First-principles data

We ran r2SCAN+rVV10 shifted to the HSE06 gap on Al2Se3 (Imm2) and found that its calculated onset energy in excess of the band gap E_g is 0.85 eV, its photon energy at which the direct absorption coefficient reaches 10 μm⁻¹ is 4.47 eV, its direct absorption coefficient at 589 nm is 0.00 per μm and its limiting efficiency of a 0.5-micrometre-thick solar cell based on the direct absorption spectrum is 3.7 %.

When TaW14Mo (Cmmm) is calculated with r2SCAN meta-GGA, the ε_1 at 633 nm is 2.5 and the imaginary part of the relative permittivity at 633 nm is 26.

We ran r2SCAN+rVV10 with HSE06 band edges on Ta(110) on Al2O3(0001) (corundum structure) and found that its n-type Schottky barrier is 4.12 eV.

We ran r2SCAN meta-GGA on MgPd5Ag4 (P4/mmm) and found that its 4d orbital population per Pd atom (occupied states) is 9.6, its centre of gravity of the occupied Pd 4d states with respect to the Fermi energy is -2.11 eV, its 4d orbital population per Ag atom (occupied states) is 9.8 and its centre of gravity of the occupied Ag 4d states with respect to the Fermi energy is -4.10 eV.

When Cs2CeSnS4 (P2/m) is calculated with r2SCAN+rVV10, the energy above the ground-state hull is 83 meV/atom, the E_coh is 4.20 eV/atom, the volumetric mass density is 4.49 g/cm^3 and the formation enthalpy with spin-orbit coupling is -1.488 eV/atom.

When electrons in Sr3PN (Pm-3m) is calculated with HSE06 with spin–orbit coupling, the maximum S²σ/τ at 900 K for abs(S) ≥ 100 μV/K is 31 ×10¹⁰ W/(m K² s).

We ran HISS+SOC on LaY2In (Pmm2) and found that its calculated energy gap is 0.00 eV.

When CsHSeO4 (P2_1/c) is calculated with r2SCAN meta-GGA, the r2SCAN band gap before spin-orbit correction is 4.70 eV.

We ran r2SCAN and r2SCAN+rVV10 on MgSe (R3m) (remark: signs depend on the cell's orientation) and found that its r33 is 0.61 pm/V, its r13 is -0.06 pm/V, its r22 is -0.03 pm/V and its r51 is -0.01 pm/V.

We ran r2SCAN+rVV10 on Nb(100) on NbP(001), fit 2 and found that its closest atomic contact across the interface is 2.67 Å.

We ran DFT (PBEsol) on HgBi2 (P-3m1) and found that its compression modulus is 32 GPa.

We ran r2SCAN meta-GGA on Hf5Ge3 (P6_3/mcm) and found that its compression modulus is 141 GPa.

When ZrPtPb (F-43m) is calculated with r2SCAN meta-GGA, the C11 is 203 GPa, the C12 is 99.6 GPa and the C44 is 63.9 GPa.

We ran HSE06 hybrid DFT on NaLi2YAs2 (P-3m1) and found that its calculated energy gap is 0.87 eV.

When TaGe2 (Fddd) is calculated with r2SCAN+rVV10, the volume per atom is 16.0 Å³ per atom. In experiments on TaGe2 (P6222), the volume is 15.79 Å³/atom (diffraction).

We ran r2SCAN+rVV10 on I-42d ZnGeAs2(100) on I-42d MgSiAs2(100), fit 3 and found that its minimum atom–atom separation across the interface is 2.41 Å.

We ran r2SCAN meta-GGA on V11Ru (Immm) and found that its Fermi-level DOS projected onto V 3d orbitals (per eV per V atom) is 1.18 and its Fermi-level DOS projected onto Ru 4d orbitals (per eV per Ru atom) is 0.33.

When Mg2Rh3In (P4/mmm) is calculated with r2SCAN meta-GGA, the 4d orbital population per Rh atom (occupied states) is 8.7, the centre of gravity of the occupied Rh 4d states with respect to the Fermi energy is -1.86 eV, the 5s orbital population per In atom (occupied states) is 1.0, the centre of gravity of the occupied In 5s states with respect to the Fermi energy is -6.37 eV, the 5p orbital population per In atom (occupied states) is 2.1 and the centre of gravity of the occupied In 5p states with respect to the Fermi energy is -3.59 eV.

When Sr3In2Ga4 (C2/m) is calculated with r2SCAN meta-GGA, the ε_1 at 633 nm is -2.8 and the imaginary part of the relative permittivity at 633 nm is 17.

When Sn substituting for Ni (6-fold site) in GdNi7O12 (Im-3) (1 in 14) is calculated with BEEF-vdW, the near-Fermi-level density of states (DOS, window half-width ≈ 0.4 eV) is 0.584 states/eV per atom, the DOS spin polarization near E_F is -17.84 %, the cell spin magnetic moment is 20.05 μB and the largest single-site spin moment (m_max) is 6.748 μB.

When Cu5Au6Zn (Immm) is calculated with r2SCAN meta-GGA, the formation energy from the elements is -0.09 eV/atom.

When As8Se3 (R-3m) is calculated with r2SCAN+rVV10, the density of states at the Fermi energy is 0.087 per eV per atom.

We ran r2SCAN meta-GGA on VNi9Ga2 (P4/mmm) and found that its 4p orbital population per Ga atom (occupied states) is 2.5 and its centre of gravity of the occupied Ga 4p states with respect to the Fermi energy is -4.38 eV.

We ran r2SCAN meta-GGA on Mn2Co3Al (Cmmm) and found that its distance between the nearest manganese and cobalt atoms is 2.44 Å and its distance between the nearest cobalt and aluminum atoms is 2.45 Å.

We ran r2SCAN+rVV10 on C8H12N6NiO2S2 (P2_1/c) and found that its energy above the ground-state hull is 319 meV/atom, its E_coh is 4.45 eV/atom and its volumetric mass density is 1.65 g/cm^3.

We ran r2SCAN+U shifted to the HSE06 gap on CdCo4O8 (C2/m) and found that its calculated onset energy in excess of the band gap E_g is 0.07 eV, its photon energy at which the direct absorption coefficient reaches 10 μm⁻¹ is 2.98 eV, its direct absorption coefficient at 589 nm is 0.00 per μm and its limiting efficiency of a 0.5-micrometre-thick solar cell based on the direct absorption spectrum is 12.7 %.

We ran r2SCAN+rVV10 on KNa5Br6 (C2/m) and found that its volume per atom is 27.2 Å³ per atom.

When the TaO2(100)/MgO(100) interface is calculated with r2SCAN+rVV10 with HSE06 band edges (remark: this method failed a lab check: a barrier's change between two metals on one substrate), the n-type Schottky barrier is 2.90 eV and the p-type Schottky barrier is 3.79 eV.

We ran r2SCAN meta-GGA on SrLa2Au2 (P4/mbm) and found that its imaginary dielectric function ε_2 (interband only) at 0.5 eV is 84, its imaginary dielectric function ε_2 (interband only) at 0.75 eV is 44, its imaginary dielectric function ε_2 (interband only) at 1 eV is 35, its imaginary dielectric function ε_2 (interband only) at 1.25 eV is 31, its imaginary dielectric function ε_2 (interband only) at 1.5 eV is 21 and its imaginary dielectric function ε_2 (interband only) at 2 eV is 13.

We ran r2SCAN with spin–orbit coupling on Sc2Se3 (R-3) (remark: The undoped crystal's own electrons and holes change the coefficient by 10 μV/K or more up to 10¹⁸ per cm³ at 900 K, and the second set's often at heavier doping and lower temperature too. Those values hang on the gap, and on giving electrons and holes the same relaxation time. r2SCAN usually makes a gap too narrow. HSE06 gives these bands a gap of 1.68 eV) and found that its thermoelectric power of the undoped crystal parallel to the a axis at 600 K is 406 μV/K, its thermoelectric power of the undoped crystal parallel to the a axis at 900 K is 288 μV/K, its undoped thermopower at 600 K with ∇T along c is 599 μV/K and its undoped thermopower at 900 K with ∇T along c is 415 μV/K.

We ran r2SCAN meta-GGA on YGeSe (P4/nmm) and found that its unscreened Drude plasma energy is 5.33 eV, its lowest principal unscreened plasma frequency is 0.93 eV, its first (lowest) plasmon energy is 17.03 eV, its plasmonic quality factor −ε_1/ε_2 at 633 nm is 0.36 and its solar absorptance of an opaque sample is 47 %.

We ran r2SCAN+rVV10 on C10H10Cl6N2Pt (Ibam) and found that its EFG V_zz (N) is 1.57 ×10²¹ V/m², its EFG asymmetry parameter η at the N site is 0.57, its absolute value of the nuclear quadrupole coupling constant of nitrogen is 0.774 MHz and its highest N NQR frequency is 0.692 MHz.